According to r2SCAN+rVV10, SrYCuTe2S [Cmcm] has an enthalpy of formation of -1.59 eV atom⁻¹. At the r²SCAN level, orthorhombic ε-Ga2O3 shows a modulus of rigidity of 76.9 GPa, a Young's modulus of elasticity of 205 GPa, a Poisson's ratio of 0.33, a crystallographic density Dx of 6.13 g/cm3, an incompressibility K of 201 GPa and a universal elastic anisotropy (AU) of 0.27. As measured, Ga2O3 (C2/m) has a Poisson's ratio of 0.31 (single crystal, resonant ultrasound spectroscopy). As measured, Ga2O3 (Pna21) has a Young's modulus of 256.1 GPa (film, (001) face, nanoindentation). As measured, Ga2O3 (corundum, R-3c) has a density of 6.44 g/cm³ (calculated from unit cell). As measured, Ga2O3 (β, C2/m) has a shear modulus of 88 GPa (298 K, Voigt average of measured single-crystal stiffnesses) and a bulk modulus of 185 GPa (Voigt average from measured single-crystal stiffnesses).